When Ar (argon) in P63/mmc (at 3 GPa) is calculated with PET-MAD-S 1.6+D3(BJ) (machine-learned potential) (remark: without LO-TO splitting), the highest-frequency Γ mode without LO–TO splitting is 151 1/cm. We ran r2SCAN on Co2NiGe2 in R3m (remark: without LO-TO splitting) and found that its highest-frequency Γ mode without LO–TO splitting is 280 1/cm. When Sn2GePb5 in Pm (+1.5% biaxial strain in the (001) plane) is calculated with PBEsol (remark: without LO-TO splitting), the highest-frequency Γ mode without LO–TO splitting is 166 1/cm. We ran rev-vdW-DF2 on In2SnSTe2 in P3m1 (remark: without LO-TO splitting) and found that its highest-frequency Γ mode without LO–TO splitting is 166 1/cm. We ran SG4 on SrSi2-type barium silicide (+2% biaxial strain in the (111) plane, other dimensions held) (remark: without LO-TO splitting) and found that its highest-frequency Γ mode without LO–TO splitting is 358 1/cm. In experiments on BaSi2 (orthorhombic, Pnma), the highest zone-centre phonon is 486 cm⁻¹ (film, Raman microscopy). We ran r²SCAN+rVV10 on CdSnS2 in Amm2 (remark: without LO-TO splitting) and found that its highest-frequency Γ mode without LO–TO splitting is 219 1/cm. We ran PBEsol on Ca2Ta2O7 in Fd-3m (remark: without LO-TO splitting) and found that its highest-frequency Γ mode without LO–TO splitting is 899 1/cm. When sulvanite-type copper vanadium selenide is calculated with r2SCAN (remark: without LO-TO splitting), the highest-frequency Γ mode without LO–TO splitting is 350 1/cm. Experimentally, Cu3VSe4 (P-43m) has a highest zone-centre phonon of 345.8 cm⁻¹ (nanostructure, Raman at 633 nm). We ran SevenNet-0 (machine-learned potential) on NbAsP in C2/m (+3.6% shear strain between [001] and [010]) (remark: without LO-TO splitting) and found that its highest-frequency Γ mode without LO–TO splitting is 288 1/cm. We ran r²SCAN+rVV10 on HfCl4 in P2/c (remark: without LO-TO splitting) and found that its highest-frequency Γ mode without LO–TO splitting is 391 1/cm. When Ba2OTe in P4/nmm (+4.5% shear strain between [001] and [100]) is calculated with r2SCAN (remark: without LO-TO splitting), the highest-frequency Γ mode without LO–TO splitting is 372 1/cm. We ran PET-OMAD-S (machine-learned potential) on Cu3TiS2Te2 in Cmm2 (remark: without LO-TO splitting) and found that its highest-frequency Γ mode without LO–TO splitting is 408 1/cm.